First-principles data

Compound, Symmetry, Method, Result, measured
cubic Sc3BSb, Pm-3m, r2SCAN, modulus of elasticity in shear 73 GPa; elastic modulus (E) 171 GPa, -
monoclinic C15H13F, Cc, r2SCAN+rVV10, modulus of elasticity in shear 4.0 GPa; elastic modulus (E) 10.8 GPa; Poisson's ratio σ 0.34; ρ 1.33 g/cm³; K 11.2 GPa; universal anisotropy index (5G_V/G_R + K_V/K_R − 6) 1.2, -
orthorhombic BaNi2Al, Pmmn, r2SCAN, modulus of elasticity in shear 21.7 GPa; elastic modulus (E) 57.8 GPa; Poisson's ratio σ 0.33; ρ 5.50 g/cm³; K 55.6 GPa; universal anisotropy index (5G_V/G_R + K_V/K_R − 6) 1.4, -
monoclinic TiMn4Ga, C2/m, r2SCAN, modulus of elasticity in shear 60.7 GPa; elastic modulus (E) 148 GPa; Poisson's ratio σ 0.22; ρ 6.40 g/cm³; K 86.4 GPa; universal anisotropy index (5G_V/G_R + K_V/K_R − 6) 2.2, -
trigonal MnCo2Al3, P-3m1, r2SCAN, modulus of elasticity in shear 84 GPa; elastic modulus (E) 214 GPa, -
tetragonal tungsten silicide, -, r2SCAN, modulus of elasticity in shear 208 GPa; elastic modulus (E) 482 GPa, "shear modulus = 204 GPa, Young's modulus = 468 GPa"
cubic ScCu2Ag, Fm-3m, r2SCAN, modulus of elasticity in shear 26.0 GPa; elastic modulus (E) 72.3 GPa; Poisson's ratio σ 0.39; ρ 7.59 g/cm³; K 113 GPa; universal anisotropy index (5G_V/G_R + K_V/K_R − 6) 11, -
monoclinic Li2Ag3PuO6, C2/m, r2SCAN, modulus of elasticity in shear 24.1 GPa; elastic modulus (E) 65.5 GPa; Poisson's ratio σ 0.36; ρ 7.31 g/cm³; K 69.0 GPa; universal anisotropy index (5G_V/G_R + K_V/K_R − 6) 10, -
C4H8Br2O2Zn, P21/c, r2SCAN+rVV10, modulus of elasticity in shear 6.8 GPa; elastic modulus (E) 17.5 GPa; Poisson's ratio σ 0.29; ρ 2.59 g/cm³; K 13.6 GPa; universal anisotropy index (5G_V/G_R + K_V/K_R − 6) 1.7, -
tetragonal V4Ru5Zn, P4/mmm, r2SCAN, modulus of elasticity in shear 110 GPa; elastic modulus (E) 286 GPa, -
tetragonal Zr5MnSb2, I4/mcm, r2SCAN, modulus of elasticity in shear 60.0 GPa; elastic modulus (E) 153 GPa; Poisson's ratio σ 0.27; ρ 7.27 g/cm³; K 111 GPa; universal anisotropy index (5G_V/G_R + K_V/K_R − 6) 0.38, -
tetragonal Hf2ZrInB, P4/mmm, r2SCAN, modulus of elasticity in shear 91.6 GPa; elastic modulus (E) 222 GPa; Poisson's ratio σ 0.21; ρ 9.73 g/cm³; K 128 GPa; universal anisotropy index (5G_V/G_R + K_V/K_R − 6) 0.24, -
orthorhombic UNiGe, Pnma, r2SCAN, modulus of elasticity in shear 58 GPa; elastic modulus (E) 143 GPa, -
pyroxene-type BiGaO3, -, r2SCAN, modulus of elasticity in shear 43.8 GPa; elastic modulus (E) 114 GPa; Poisson's ratio σ 0.30; ρ 7.80 g/cm³; K 88.8 GPa; universal anisotropy index (5G_V/G_R + K_V/K_R − 6) 0.69, -
triclinic Cu3V2F12·12H2O, P-1, r2SCAN+U, modulus of elasticity in shear 16.1 GPa; elastic modulus (E) 41.8 GPa; Poisson's ratio σ 0.30; ρ 2.70 g/cm³; K 31.4 GPa; universal anisotropy index (5G_V/G_R + K_V/K_R − 6) 0.87, -
Zr5Si2Sb, I4/mcm, r2SCAN, modulus of elasticity in shear 75.0 GPa; elastic modulus (E) 188 GPa; Poisson's ratio σ 0.25; ρ 6.51 g/cm³; K 126 GPa; universal anisotropy index (5G_V/G_R + K_V/K_R − 6) 0.23, -
Co3Pd5, P4/mmm, r2SCAN, modulus of elasticity in shear 57 GPa; elastic modulus (E) 154 GPa, -
tetragonal ordered Ba0.5Ca1.5Mg, P4/mmm, r2SCAN, modulus of elasticity in shear 12.0 GPa; elastic modulus (E) 29.5 GPa; Poisson's ratio σ 0.23; ρ 2.19 g/cm³; K 18.5 GPa; universal anisotropy index (5G_V/G_R + K_V/K_R − 6) 0.52, -
triclinic GaSe2, P-1, r2SCAN+rVV10, modulus of elasticity in shear 11.9 GPa; elastic modulus (E) 30.9 GPa; Poisson's ratio σ 0.30; ρ 4.87 g/cm³; K 24.2 GPa; universal anisotropy index (5G_V/G_R + K_V/K_R − 6) 5.3, -
rhombohedral IrOs3Te8, R-3, r2SCAN+rVV10, modulus of elasticity in shear 97.4 GPa; elastic modulus (E) 238 GPa, -
tetragonal Mg2HfZr2, I4/mmm, r2SCAN, modulus of elasticity in shear 40.8 GPa; elastic modulus (E) 102 GPa; Poisson's ratio σ 0.25; ρ 5.99 g/cm³; K 67.4 GPa; universal anisotropy index (5G_V/G_R + K_V/K_R − 6) 2.0, -
cubic perovskite barium metastannate, -, r2SCAN, modulus of elasticity in shear 103 GPa; elastic modulus (E) 253 GPa; Poisson's ratio σ 0.23; ρ 7.16 g/cm³; K 159 GPa; universal anisotropy index (5G_V/G_R + K_V/K_R − 6) 0.00, "shear modulus = 99.9 GPa (polycrystal, 95% dense, ultrasonic pulse-echo), Young's modulus = 244 GPa (powder, ultrasonic pulse-echo), Poisson's ratio = 0.22 (cubic, ceramic), density = 7.23 g/cm³ (calculated from lattice parameter), bulk modulus = 146 GPa (cubic, ceramic)"
tetragonal Y5Co2Bi, I4/mcm, r2SCAN, modulus of elasticity in shear 24.9 GPa; elastic modulus (E) 65.1 GPa; Poisson's ratio σ 0.31; ρ 6.32 g/cm³; K 55.9 GPa; universal anisotropy index (5G_V/G_R + K_V/K_R − 6) 0.87, -
rhombohedral HfNi4Cu, R3m, r2SCAN, modulus of elasticity in shear 92 GPa; elastic modulus (E) 239 GPa, -